Simulation summary

HSE06 run on monoclinic Cu3 Mo2 O10 [P21/c] finished: electronic contribution to the dielectric constant = 6.99, refraction index = 2.64, optical anisotropy Δn = 0.686, reflectance R (hν < E_g) = 0.204, optical polarizability = 32.9 Å³ per formula unit
HSE06 run on cubic Au1 Ba1 O6 Ta1 Ti1 [F-43m] finished: electronic contribution to the dielectric constant = 5.83, min ω_opt(Γ) = -151 1/cm, highest zone-centre phonon wavenumber with the longitudinal-optical (LO) correction = 864 1/cm
HSE06 run on tetragonal LaOF [P4/nmm] finished: electronic contribution to the dielectric constant = 3.20, refraction index = 1.79, optical anisotropy Δn = 0.098, reflectance R (hν < E_g) = 0.080, optical polarizability = 4.89 Å³ per formula unit
HSE06 run on AgNb(AsO4)2 [P-3m1] finished: electronic contribution to the dielectric constant = 3.72, refraction index = 1.93, optical anisotropy Δn = 0.014, reflectance R (hν < E_g) = 0.100, optical polarizability = 18.9 Å³ per formula unit
r²SCAN and r²SCAN+rVV10 run on monoclinic Hf2 S6 Te1 [C2/m] finished: electronic contribution to the dielectric constant = 8.94, ionic dielectric constant = 51.8, refraction index = 2.99, optical anisotropy Δn = 1.187, reflectance R (hν < E_g) = 0.249, optical polarizability = 36.9 Å³ per formula unit
r²SCAN and r²SCAN+rVV10 run on gamma-InSe [R3m] finished: electronic contribution to the dielectric constant = 7.23, ionic dielectric constant = 2.44, refraction index = 2.69, optical anisotropy Δn = 0.066, reflectance R (hν < E_g) = 0.210, optical polarizability = 9.49 Å³ per formula unit [experiment: electronic permittivity 7.4 (in the basal plane)]
r2SCAN run on monoclinic B4 F2 Nd4 O11 [C2/c] finished: electronic contribution to the dielectric constant = 3.56, ionic dielectric constant = 10.9, refraction index = 1.89, optical anisotropy Δn = 0.043, reflectance R (hν < E_g) = 0.094, optical polarizability = 25.1 Å³ per formula unit
r²SCAN+U and HSE06 run on orthorhombic Mn1 O5 Ta1 [Pnma] (remark: has imaginary modes) finished: electronic contribution to the dielectric constant = 4.70, refraction index = 2.17, optical anisotropy Δn = 0.041, reflectance R (hν < E_g) = 0.136, optical polarizability = 14.7 Å³ per formula unit, highest polar longitudinal optical phonon frequency = 1055 1/cm
HSE06 run on SbO2 [Pna21] finished: electronic contribution to the dielectric constant = 4.59, refraction index = 2.14, optical anisotropy Δn = 0.117, reflectance R (hν < E_g) = 0.132, optical polarizability = 5.09 Å³ per formula unit [experiment: refractive index 2 (cervantite, at 589 nm)]
PBEsol+U run on orthorhombic Ag1 F3 K1 [Pnma] finished: electronic contribution to the dielectric constant = 4.10, ionic dielectric constant = 3.98, refraction index = 2.02, optical anisotropy Δn = 0.634, reflectance R (hν < E_g) = 0.115, optical polarizability = 9.84 Å³ per formula unit
r2SCAN run on aragonite-type NdBO3 finished: electronic contribution to the dielectric constant = 3.56, ionic dielectric constant = 9.96, refraction index = 1.89, optical anisotropy Δn = 0.095, reflectance R (hν < E_g) = 0.094, optical polarizability = 6.45 Å³ per formula unit [experiment: refractive index 1.903 (at 589 nm, greatest principal value)]
r²SCAN+U and HSE06 run on monoclinic Ca2 Mn1 Nb2 O8 [C2/c] finished: electronic contribution to the dielectric constant = 4.10, ionic dielectric constant = 14.2, refraction index = 2.03, optical anisotropy Δn = 0.108, reflectance R (hν < E_g) = 0.115, optical polarizability = 19.8 Å³ per formula unit
r²SCAN and r²SCAN+rVV10 run on monoclinic Al2 Ga1 Te3 [C2/m] finished: electronic contribution to the dielectric constant = 7.47, ionic dielectric constant = 1.75, refraction index = 2.73, optical anisotropy Δn = 0.343, reflectance R (hν < E_g) = 0.215, optical polarizability = 30.5 Å³ per formula unit
HSE06 run on orthorhombic Lu2 O5 Zr1 [Cmcm] finished: electronic contribution to the dielectric constant = 3.49, refraction index = 1.87, optical anisotropy Δn = 0.057, reflectance R (hν < E_g) = 0.092, optical polarizability = 12.9 Å³ per formula unit
HSE06 run on monoclinic Br2 Fe1 [C2/m] finished: electronic contribution to the dielectric constant = 3.93, refraction index = 1.98, optical anisotropy Δn = 0.225, reflectance R (hν < E_g) = 0.108, optical polarizability = 9.02 Å³ per formula unit
HSE06 run on monoclinic Cu3 O1 P1 Se3 [Cm] finished: electronic contribution to the dielectric constant = 7.18, refraction index = 2.68, optical anisotropy Δn = 0.336, reflectance R (hν < E_g) = 0.208, optical polarizability = 24.3 Å³ per formula unit
r²SCAN+rVV10 and HSE06 run on C6H8MnO4S2 [P21212] finished: electronic contribution to the dielectric constant = 2.92, ionic dielectric constant = 1.51, refraction index = 1.71, optical anisotropy Δn = 0.107, reflectance R (hν < E_g) = 0.068, optical polarizability = 19.4 Å³ per formula unit
HSE06 run on trigonal Al2 Ca1 O8 Si2 [P-3c1] finished: electronic contribution to the dielectric constant = 2.47, refraction index = 1.57, optical anisotropy Δn = 0.005, reflectance R (hν < E_g) = 0.049, optical polarizability = 13.1 Å³ per formula unit [experiment: Al2 Ca1 O8 Si2 (anorthite, P-1): refractive index 1.58 (at 589 nm, single value), size of the birefringence 0.013 (single crystal, at 589 nm)]
r2SCAN run on tetragonal Ba2 O8 Ti3 [P4bm] finished: electronic contribution to the dielectric constant = 3.56, min ω_opt(Γ) = -42 1/cm, highest zone-centre phonon wavenumber with the longitudinal-optical (LO) correction = 940 1/cm
HSE06 run on monoclinic Ca2 Ni1 O6 Te1 [P21/c] finished: electronic contribution to the dielectric constant = 3.76, refraction index = 1.94, optical anisotropy Δn = 0.011, reflectance R (hν < E_g) = 0.102, optical polarizability = 13.3 Å³ per formula unit
HSE06 run on green phase BaY2CuO5, crystal structure from r2SCAN with D4 dispersion (remark: on the structure from r²SCAN+D4) finished: electronic contribution to the dielectric constant = 4.19
HSE06 run on Ho2Ge2O7 pyrogermanate finished: electronic contribution to the dielectric constant = 3.35, refraction index = 1.83, optical anisotropy Δn = 0.011, reflectance R (hν < E_g) = 0.086, optical polarizability = 14.9 Å³ per formula unit
r2SCAN run on cubic Co1 Ge1 Mn1 Ti1 [F-43m] finished: electronic contribution to the dielectric constant = 31.5, ionic dielectric constant = 24.9, refraction index = 5.61, optical anisotropy Δn = 0.000, reflectance R (hν < E_g) = 0.486, optical polarizability = 10.4 Å³ per formula unit
r2SCAN run on BaCdP2O7 [P-1] finished: electronic contribution to the dielectric constant = 2.91, ionic dielectric constant = 6.74, refraction index = 1.71, optical anisotropy Δn = 0.023, reflectance R (hν < E_g) = 0.068, optical polarizability = 13.9 Å³ per formula unit
r2SCAN run on tetragonal K3 N1 O3 [I4cm] finished: electronic contribution to the dielectric constant = 5.19, ionic dielectric constant = 5.54, refraction index = 2.28, optical anisotropy Δn = 0.052, reflectance R (hν < E_g) = 0.152, optical polarizability = 18.5 Å³ per formula unit
HSE06 run on monoclinic Al2 O9 V4 [C2/c] finished: electronic contribution to the dielectric constant = 4.79, refraction index = 2.19, optical anisotropy Δn = 0.096, reflectance R (hν < E_g) = 0.139, optical polarizability = 19.2 Å³ per formula unit
HSE06 run on triclinic Ca2Co2B2P4O16(OH)2·4H2O [P-1] finished: electronic contribution to the dielectric constant = 2.55, refraction index = 1.60, optical anisotropy Δn = 0.029, reflectance R (hν < E_g) = 0.053, optical polarizability = 33.4 Å³ per formula unit
HSE06 run on serrabrancaite (MnPO4·H2O) finished: electronic contribution to the dielectric constant = 3.15, refraction index = 1.77, optical anisotropy Δn = 0.181, reflectance R (hν < E_g) = 0.078, optical polarizability = 8.88 Å³ per formula unit
r2SCAN run on Bi2Ge2O7 [C2/m] finished: electronic contribution to the dielectric constant = 4.36, ionic dielectric constant = 15.9, refraction index = 2.09, optical anisotropy Δn = 0.145, reflectance R (hν < E_g) = 0.124, optical polarizability = 20.5 Å³ per formula unit
r²SCAN and r²SCAN+rVV10 run on orthorhombic Ag1 Au2 P1 S4 [I222] (remark: has imaginary modes) finished: electronic contribution to the dielectric constant = 6.84, refraction index = 2.62, optical anisotropy Δn = 0.404, reflectance R (hν < E_g) = 0.200, optical polarizability = 27.1 Å³ per formula unit, highest polar longitudinal optical phonon frequency = 528 1/cm
r2SCAN run on orthorhombic Ca1 O4 Sr3 [Cmmm] finished: electronic contribution to the dielectric constant = 3.53, ionic dielectric constant = 14.7, refraction index = 1.88, optical anisotropy Δn = 0.000, reflectance R (hν < E_g) = 0.093, optical polarizability = 14.3 Å³ per formula unit
HSE06 run on orthorhombic Cr1 F5 Ga1 [Immm] finished: electronic contribution to the dielectric constant = 2.17, refraction index = 1.47, optical anisotropy Δn = 0.012, reflectance R (hν < E_g) = 0.037, optical polarizability = 6.04 Å³ per formula unit